Computed values

formula; space group; method; result; lab value
monoclinic boron phosphate; Pc, #7; PBE0; "theoretical minimum direct band gap 10.07 eV; ρ 2.76 g cm⁻³"; BPO4 (high-cristobalite type, I-4): density 2.802 g/cm³ (X-ray density)
double perovskite F6InNaRb2; -; HSE06; theoretical minimum direct band gap 7.80 eV; -
BaBiO2I; Cmcm; r2SCANh; "theoretical minimum direct band gap 4.26 eV; ρ 6.60 g cm⁻³"; -
rhombohedral CoLa2O12Sr2W2; R-3m, #166; r2SCAN+U; theoretical minimum direct band gap 2.52 eV; -
orthorhombic BBa2F2LiO3; Pmc21, #26; r2SCAN; theoretical minimum direct band gap 4.53 eV; -
orthorhombic lithium indium telluride; I222, #23; HSE06; theoretical minimum direct band gap 1.24 eV; LiInTe2 (chalcopyrite, I-42d): band gap 1.46 eV
trigonal CdCl6Hg2; P-31m, #162; r2SCAN+rVV10; theoretical minimum direct band gap 2.93 eV; -
Li3InBr6; C2/m; HSE06; theoretical minimum direct band gap 3.51 eV; -
tetragonal GaNbO6Sr2; I4/m, #87; HSE06; "theoretical minimum direct band gap 5.06 eV; ρ 5.91 g cm⁻³; formation energy with respect to competing phases -9 meV atom⁻¹"; band gap 3.8 eV (powder, diffuse reflectance)
orthorhombic Ga2S2Se; Imm2, #44; HSE06; theoretical minimum direct band gap 1.84 eV; -
orthorhombic Ba2BiBr5Sr2; Immm, #71; HSE06; theoretical minimum direct band gap 1.83 eV; -
cubic Cl6Cs2Th; Fm-3m, #225; HSE06; theoretical minimum direct band gap 6.49 eV; -
monoclinic MgO6Sn2Sr; C2/m, #12; HSE06; "theoretical minimum direct band gap 4.82 eV; ρ 4.94 g cm⁻³"; -
Na2Ti(BO3)2; R-3; HSE06; theoretical minimum direct band gap 4.69 eV; -
tetragonal Mg6N2PSb; I4/mmm, #139; HSE06; "theoretical minimum direct band gap 1.63 eV; theoretical E_gap with SO coupling 1.55 eV"; -
cubic sodium niobate; -; r2SCAN; theoretical minimum direct band gap 2.88 eV; NaNbO3 (Pbcm): smallest direct gap 4.45 eV (295 K, spectroscopic ellipsometry)
monoclinic potassium disilicate; Cc, #9; HSE06; theoretical minimum direct band gap 6.17 eV; -
orthorhombic sodium ferrite; Pna21, #33; PBE0; "theoretical minimum direct band gap 5.46 eV; ρ 3.38 g cm⁻³"; density 3.36 g/cm³ (β, orthorhombic, calculated from X-ray cell)
Na2Pb(CO3)2; R-3; HSE06; theoretical minimum direct band gap 4.90 eV; -
Na2CuP; Cmcm; HSE06; "theoretical minimum direct band gap 1.47 eV; ρ 2.95 g cm⁻³; formation energy with respect to competing phases -40 meV atom⁻¹"; -
trigonal germania; P-31m, #162; HSE06; theoretical minimum direct band gap 5.69 eV; GeO2 (rutile, P42/mnm): band gap 4.68 eV (10 K, optical absorption)
Na6AgCl8; I4/mmm; r2SCAN; theoretical minimum direct band gap 0.57 eV; -
orthorhombic Cs2PtS2; Immm, #71; HSE06; theoretical minimum direct band gap 2.74 eV; -
Cs2TiN2; Ibam; PBE; theoretical minimum direct band gap 1.18 eV; -
PbGe2S3; Cmc21; HSE06; theoretical minimum direct band gap 1.40 eV; -
monoclinic AlMoNaO5; Cc, #9; HSE06; theoretical minimum direct band gap 3.93 eV; -
rhombohedral Ag2I6PbSn; R3, #146; r2SCAN+rVV10; theoretical minimum direct band gap 2.54 eV; -
rhombohedral F6HgSn; R-3, #148; HSE06; theoretical minimum direct band gap 4.44 eV; -
rhombohedral F6MgPt; R-3, #148; HSE06; "theoretical minimum direct band gap 4.71 eV; ρ 5.31 g cm⁻³; formation energy with respect to competing phases -104 meV atom⁻¹"; -
monoclinic F7K3Pb; Cm, #8; HSE06; theoretical minimum direct band gap 5.09 eV; -
tetragonal CoCsO2; I-42d, #122; r2SCAN+U; theoretical minimum direct band gap 1.60 eV; -
monoclinic sodium cuprate(III); C2/m, #12; HSE06; theoretical minimum direct band gap 2.91 eV; -